First-principles data

We ran r2SCAN and r2SCAN+rVV10 on Mg$_4$Se$_3$S (#31) and found that its high-frequency dielectric constant ε$_∞$ is 4.13, its phonon contribution to the static permittivity is 2.48, its index of refraction (n) is 2.03, its Δn is 0.025, its reflectance in the transparent region below the gap is 0.116 and its electronic polarizability volume is 24.5 Å³ per formula unit. We ran HSE on Hg2PO3F (Ibam) and found that its high-frequency dielectric constant ε$_∞$ is 3.41, its index of refraction (n) is 1.85, its Δn is 0.341, its reflectance in the transparent region below the gap is 0.089 and its electronic polarizability volume is 13.2 Å³ per formula unit. When AgTbSe$_2$ (#109) is calculated with r²SCAN (remark: has imaginary modes), the high-frequency dielectric constant ε$_∞$ is 7.99, the index of refraction (n) is 2.83, the Δn is 0.152, the reflectance in the transparent region below the gap is 0.228, the electronic polarizability volume is 16.6 Å³ per formula unit and the ω$_{LO}$,max is 219 1/cm. We ran r2SCAN+U and HSE06 on VGaO$_3$ (#63) and found that its high-frequency dielectric constant ε$_∞$ is 4.48, its phonon contribution to the static permittivity is 7.61, its index of refraction (n) is 2.12, its Δn is 0.073, its reflectance in the transparent region below the gap is 0.128 and its electronic polarizability volume is 6.47 Å³ per formula unit. When GaZn$_2$SbO$_6$ (#146) is calculated with r²SCAN, the high-frequency dielectric constant ε$_∞$ is 4.26, the phonon contribution to the static permittivity is 11.9, the index of refraction (n) is 2.06, the Δn is 0.032, the reflectance in the transparent region below the gap is 0.120 and the electronic polarizability volume is 13.0 Å³ per formula unit. When FeAl2TeO8 (Cmmm) is calculated with r2SCAN+U and HSE06, the high-frequency dielectric constant ε$_∞$ is 4.67, the phonon contribution to the static permittivity is 8.46, the index of refraction (n) is 2.16, the Δn is 0.352, the reflectance in the transparent region below the gap is 0.135 and the electronic polarizability volume is 15.0 Å³ per formula unit. Experimentally, Al2Si2O7 (high-pressure phase) has a refractive index of 1.757 (at 589 nm, mean index, synthesised above about 100 kbar, possible OH content). When Al$_2$Si$_2$O$_7$ (#12) is calculated with HSE, the high-frequency dielectric constant ε$_∞$ is 2.85, the index of refraction (n) is 1.69, the Δn is 0.047, the reflectance in the transparent region below the gap is 0.066 and the electronic polarizability volume is 9.80 Å³ per formula unit. When europium hydride chloride (#129) is calculated with r2SCAN and HSE06, the high-frequency dielectric constant ε$_∞$ is 3.96, the phonon contribution to the static permittivity is 4.71, the index of refraction (n) is 1.99, the Δn is 0.026, the reflectance in the transparent region below the gap is 0.110 and the electronic polarizability volume is 6.61 Å³ per formula unit. We ran r²SCAN on WHf$_2$CaO$_8$ (#65) and found that its high-frequency dielectric constant ε$_∞$ is 4.72, its phonon contribution to the static permittivity is 35.6, its index of refraction (n) is 2.17, its Δn is 0.089, its reflectance in the transparent region below the gap is 0.136 and its electronic polarizability volume is 20.0 Å³ per formula unit. We ran r2SCAN+U and HSE06 on Co$_2$V$_2$O$_{11}$Se$_2$ (#11) and found that its high-frequency dielectric constant ε$_∞$ is 3.98, its phonon contribution to the static permittivity is 5.51, its index of refraction (n) is 2.00, its Δn is 0.223, its reflectance in the transparent region below the gap is 0.110 and its electronic polarizability volume is 26.4 Å³ per formula unit. Experiment gives RbBe2(BO3)F2 (R32) a size of the birefringence of 0.078 (at 400 nm). We ran HSE on RBBF (#167) and found that its high-frequency dielectric constant ε$_∞$ is 2.13, its index of refraction (n) is 1.46, its Δn is 0.073, its reflectance in the transparent region below the gap is 0.035 and its electronic polarizability volume is 7.34 Å³ per formula unit. We ran r2SCAN and r2SCAN+rVV10 on ZrOTe (#129) and found that its high-frequency dielectric constant ε$_∞$ is 10.6, its phonon contribution to the static permittivity is 9.08, its index of refraction (n) is 3.26, its Δn is 0.777, its reflectance in the transparent region below the gap is 0.281 and its electronic polarizability volume is 10.9 Å³ per formula unit. When Ba3CoNb2O9 (P-3m1) is calculated with HSE, the high-frequency dielectric constant ε$_∞$ is 4.59, the index of refraction (n) is 2.14, the Δn is 0.021, the reflectance in the transparent region below the gap is 0.132 and the electronic polarizability volume is 26.8 Å³ per formula unit. We ran r²SCAN on gamma-BaAlF5 (P21) and found that its high-frequency dielectric constant ε$_∞$ is 2.21, its phonon contribution to the static permittivity is 8.42, its index of refraction (n) is 1.49, its Δn is 0.009, its reflectance in the transparent region below the gap is 0.038 and its electronic polarizability volume is 6.45 Å³ per formula unit. When CrAlSc$_2$O$_6$ (#146) is calculated with HSE, the high-frequency dielectric constant ε$_∞$ is 4.12, the index of refraction (n) is 2.03, the Δn is 0.052, the reflectance in the transparent region below the gap is 0.116 and the electronic polarizability volume is 12.4 Å³ per formula unit. We ran HSE on CaBa$_2$B$_6$O$_{12}$ (#167) and found that its high-frequency dielectric constant ε$_∞$ is 2.66, its index of refraction (n) is 1.63, its Δn is 0.119, its reflectance in the transparent region below the gap is 0.058 and its electronic polarizability volume is 22.4 Å³ per formula unit. When Ge(PO₄)F (Pnma) is calculated with HSE, the high-frequency dielectric constant ε$_∞$ is 2.71, the index of refraction (n) is 1.65, the Δn is 0.067, the reflectance in the transparent region below the gap is 0.060 and the electronic polarizability volume is 6.64 Å³ per formula unit. We ran HSE on Ti$_3$La$_2$O$_9$ (#2) and found that its high-frequency dielectric constant ε$_∞$ is 4.35, its index of refraction (n) is 2.09, its Δn is 0.120, its reflectance in the transparent region below the gap is 0.124 and its electronic polarizability volume is 23.3 Å³ per formula unit. When ZnBeTe2 (R3m) is calculated with r2SCAN and r2SCAN+rVV10, the high-frequency dielectric constant ε$_∞$ is 7.34, the phonon contribution to the static permittivity is 1.95, the index of refraction (n) is 2.71, the Δn is 0.024, the reflectance in the transparent region below the gap is 0.212 and the electronic polarizability volume is 16.4 Å³ per formula unit. We ran r²SCAN on SnGa$_2$MgN$_4$ (#121) and found that its high-frequency dielectric constant ε$_∞$ is 5.73, its phonon contribution to the static permittivity is 4.36, its index of refraction (n) is 2.39, its Δn is 0.037, its reflectance in the transparent region below the gap is 0.169 and its electronic polarizability volume is 14.7 Å³ per formula unit. When Bi$_2$Sr$_2$O$_5$ (#46) is calculated with HSE, the high-frequency dielectric constant ε$_∞$ is 4.58, the index of refraction (n) is 2.14, the Δn is 0.057, the reflectance in the transparent region below the gap is 0.132 and the electronic polarizability volume is 20.9 Å³ per formula unit. We ran r2SCAN+U and HSE06 on NiZnSrF$_6$ (#163) and found that its high-frequency dielectric constant ε$_∞$ is 2.14, its phonon contribution to the static permittivity is 4.45, its index of refraction (n) is 1.46, its Δn is 0.024, its reflectance in the transparent region below the gap is 0.035 and its electronic polarizability volume is 8.27 Å³ per formula unit. We ran HSE on β-CoCsO$_2$ and found that its high-frequency dielectric constant ε$_∞$ is 4.03, its index of refraction (n) is 2.01, its Δn is 0.364, its reflectance in the transparent region below the gap is 0.112 and its electronic polarizability volume is 9.28 Å³ per formula unit. When Al$_2$InBiS$_6$ (#15) is calculated with r²SCAN, the high-frequency dielectric constant ε$_∞$ is 6.74, the phonon contribution to the static permittivity is 9.46, the index of refraction (n) is 2.60, the Δn is 0.117, the reflectance in the transparent region below the gap is 0.197 and the electronic polarizability volume is 36.2 Å³ per formula unit.